Formula  Symmetry  lab value  Functional  Volume [Å³/atom]
LaAu2In4  Pnma  volume = 22.74 Å³/atom (293 K, diffraction)  r2SCAN  23.5